1. CePO4 (P21/c): LDA bulk modulus K 128 GPa [experiment: bulk modulus = 121 GPa (polycrystal)]
2. Y$_6$Sb$_3$AsS$_2$ (C2/m): r2SCAN+rVV10 bulk modulus K 77 GPa
3. AuCoS$_2$ (R$\bar{3}$m): r²SCAN bulk modulus K 117 GPa
4. Ga$_4$AuAg$_3$Ba$_2$ (P$\bar{4}$m2): r²SCAN bulk modulus K 56 GPa
5. Y$_4$AsP$_2$Se (P2/m): PET-OMat-S (machine-learned potential) bulk modulus K 79 GPa
6. LaSeF (lanthanum fluoroselenide) (Pnma): r2SCAN+rVV10 bulk modulus K 63 GPa
7. Bi3Se4 (C2/m): r2SCAN+rVV10 bulk modulus K 41 GPa
8. InCd$_3$La$_6$ (Pmm2): r²SCAN bulk modulus K 41 GPa
9. ScCsS$_2$ (R$\bar{3}$m): PBEsol bulk modulus K 51 GPa
10. TiWB2 (Amm2): r²SCAN bulk modulus K 294 GPa
11. YLa (R3m): r²SCAN bulk modulus K 30 GPa
12. AuTi$_2$ (I4/mmm): EAM (force field) (remark: doubtful: it relaxed to a cell whose proportions differ from the given one's by over 8%) bulk modulus K 110 GPa